Lithium (Li)'s first ionization potential is 5.39 eV.

The first ionization potential of beryllium (Be) is 9.32 eV.

Boron (B) has a first ionization potential of 8.30 eV.

The element carbon (C) has a first ionization potential of 11.26 eV.

For nitrogen (N), the first ionization potential is 14.53 eV.

For oxygen (O), the first ionization potential is 13.62 eV.

The first ionization potential of fluorine (F) is 17.42 eV.

The first ionization potential of neon (Ne) is 21.56 eV.

In the gas phase, sodium (Na) has a first ionization potential of 5.14 eV as a free atom.

The first ionization potential of magnesium (Mg) is 7.65 eV.